Reported measurements

compound	cell volume V (experimental) [Å³]
C6H4F2IN (P-1, 28 atoms per cell, 106 K, diffraction)	358